Simulation summary

* TlGaSe$_2$ (thallium gallium selenide) (space group #140): DFT (PBEsol) bulk modulus K 33 GPa
* Heusler Pd$_2$HfGa: DFT (PBE) bulk modulus K 153 GPa
* Heusler ZrNi2In (space group Fm-3m): DFT (PBEsol) bulk modulus K 157 GPa
* rock-salt SrTe (space group #225): DFT (PBE) bulk modulus K 32 GPa [observed: bulk modulus = 40 GPa (powder, high-pressure X-ray diffraction)]